crystal  space group  case  method  remark  result  observed
Ag2MgMn2O6  R-3  -  HSE06  -  calculated direct gap E_g^dir 2.65 eV  -
Nb2Se3  P21/m  (100) in-plane biaxial strain of +2.4%  optB88-vdW  -  calculated electronic band gap 0.00 eV  unstrained Nb2Se3 (P21/m): band gap = 0 eV (a metal, no gap)
HfVMo  Imma  -  r2SCAN  -  v_F (rms) 3.07 10⁵ m/s; a-axis plasma frequency 5.12 eV; b-axis plasma energy ħω_p 3.39 eV; plasma frequency along the c axis 3.51 eV  -
samarium mononitride (SmN)  Fm-3m  -  r2SCAN  4f levels left out  calculated direct gap E_g^dir 0.37 eV  SmN (rock salt, Fm-3m): smallest direct gap = 1.0 eV (film, 300 K, optical reflection and transmission)
monoclinic hafnium dioxide  -  nearest-neighbor Sn_Hf–Ti_Hf pair  PBE0  -  (+/0) thermodynamic transition level above the valence band edge 0.73 eV; acceptor ionization energy (0/-) 4.11 eV; (-/3-) thermodynamic transition level above the valence band edge 5.04 eV  -
V5Ru6Pt  Immm  -  r2SCAN  -  unscreened Drude plasma frequency ħω_p 2.73 eV; lowest principal unscreened plasma frequency 2.24 eV; energy of the lowest-lying plasmon 11.00 eV; solar absorptance at zero transmittance 34 %; light transmittance τ_v of a 10 nm layer 8 %; spectral width of the hyperbolic regime 0.00 eV  -
Nb3B3C  Cmcm  -  r2SCAN  -  EPC constant λ 0.54; percentage of the electron-phonon coupling constant λ from the three lowest branches 42 %; SC transition temperature (Tc) 2.7 K; anisotropic T_c 7.2 K; Tc (McMillan) 3.2 K; Tc (Allen-Dynes) 3.3 K  -
C14H6Cl2F4N6  P21/c  -  r2SCAN+rVV10 shifted to the HSE06 gap  -  calculated absorption threshold measured from the band-gap energy 0.00 eV; threshold energy for direct absorption of 10 per micrometer 2.67 eV; absorption coefficient at 589 nm from direct transitions 0.00 per μm; ideal PCE at 0.5 μm absorber thickness (direct transitions only) 9.5 %  -
NbWMo2  Immm  -  r2SCAN  -  Nb 4d orbital occupancy per atom 4.2; E_F-referenced center of mass of the occupied Nb 4d partial DOS -2.50 eV; W 5d orbital occupancy per atom 4.9; E_F-referenced center of mass of the occupied W 5d partial DOS -2.59 eV; Mo 4d orbital occupancy per atom 5.2; E_F-referenced center of mass of the occupied Mo 4d partial DOS -2.60 eV  -
Rb2AuCl  R-3m  -  PBEsol  -  low-frequency dielectric constant 6.0  -
RbH2PO2  Pnma  -  HSE06  -  calculated direct gap E_g^dir 6.90 eV; calculated band gap in the presence of spin-orbit coupling 6.84 eV  -
Ba2IrSnN  P4/mmm  -  r2SCAN+rVV10  -  electronic density of states at the Fermi level N(E_F) 0.66 per eV per atom  -
La2RhPt  Amm2  -  r2SCAN  -  cell volume per atom 24.4 Å3/atom  -
PtGeSe4  C2/m  -  r2SCAN + spin-orbit coupling  The undoped crystal's own electrons and holes change the coefficient by 10 μV/K or more up to 10¹⁸ per cm³ at 600 K and up to 10¹⁹ at 900 K, and the second set's often at heavier doping and lower temperature too. Those values hang on the gap, and on giving electrons and holes the same relaxation time. r2SCAN usually makes a gap too narrow. HSE06 gives these bands a gap of 0.94 eV  Seebeck coefficient α (undoped, direction of maximum σ, T = 600 K) 393 μV/K; Seebeck coefficient α (undoped, direction of maximum σ, T = 900 K) 265 μV/K; thermoelectric power of the undoped crystal along its second-best conducting axis at 600 K -129 μV/K; thermoelectric power of the undoped crystal along its second-best conducting axis at 900 K -119 μV/K; 600 K undoped thermopower along the axis of third-highest σ -295 μV/K; 900 K undoped thermopower along the axis of third-highest σ -48 μV/K  -
KSnPS4  P21/c  -  HSE06  -  calculated electronic band gap 2.56 eV  -
Ag3ZrF7  Cm  n-type conduction  HSE06 + spin-orbit coupling  -  thermopower at 600 K for a doping level of 1e+18 cm⁻³ -538 μV/K; thermopower at 600 K for a doping level of 1e+19 cm⁻³ -341 μV/K; thermopower at 600 K for a doping level of 1e+20 cm⁻³ -158 μV/K; thermopower at 600 K for a doping level of 1e+21 cm⁻³ -44 μV/K  -
Sc6MgZn5  Immm  -  r2SCAN  -  bulk elastic modulus 75 GPa  -
Mg2MnPd3  C2/m  -  r2SCAN  -  Mg–Pd nearest-neighbor distance 2.70 Å; Mn–Pd nearest-neighbor distance 2.71 Å  -
Sc3Ru2Co  P4/mmm  -  AM05  doubtful: it includes the strain energy of another functional's geometry  E_f -0.41 eV/atom  -
PuTiO5  C2/m  -  r2SCAN+U  -  cell volume per atom 12.9 Å3/atom  -
LaMg2AuSn  I4mm  -  r2SCAN  -  Mg quadrupolar coupling constant C_Q (absolute value) 4.51 MHz; highest Mg NQR frequency 1.35 MHz; EFG tensor eigenvalue V_zz for Sn 9.74 ×10²¹ V/m²; asymmetry parameter of the electric field gradient at Sn 0.00  -
C4H5N3Se5  P-1  -  r2SCAN+D3(BJ)  -  m_h* (harmonic average over directions) 1.251 m_e  -
ScRuRhSi2  I-4m2  -  r2SCAN  -  single-crystal elastic constant C11 294 GPa; single-crystal elastic constant C12 140 GPa; single-crystal elastic constant C13 108 GPa; single-crystal elastic constant C33 293 GPa; single-crystal elastic constant C44 69.8 GPa; single-crystal elastic constant C66 133 GPa  -
CdGeAs2(101) [I-42d]/MgF2(110) [P42/mnm] heterojunction  -  -  r2SCAN+rVV10 with HSE06 band edges  -  valence band offset of the film with respect to the substrate 6.45 eV; conduction band offset of the film with respect to the substrate -2.72 eV  -